We ran r2SCAN+U ΔSCF, scaled to measurement on YOBr (yttrium oxybromide) (P4/nmm) and found that its estimated energy of the first Ce³⁺ 4f–5d absorption band is 3.42 eV.
We ran r2SCAN+U ΔSCF, scaled to measurement on CaGeN2 (I-42d) and found that its estimated energy of the first Ce³⁺ 4f–5d absorption band is 2.86 eV.
We ran PBEsol ΔSCF, scaled to measurement on Sc3YO6 (Ia-3) and found that its estimated energy of the first Ce³⁺ 4f–5d absorption band is 2.46 eV.
When LaNa3H2O2 (I4/mmm) is calculated with PBEsol ΔSCF, scaled to measurement, the estimated energy of the first Ce³⁺ 4f–5d absorption band is 2.35 eV.
We ran r2SCAN+U ΔSCF, scaled to measurement on YCs3I6 (P2_1/c) and found that its estimated energy of the first Ce³⁺ 4f–5d absorption band is 3.26 eV.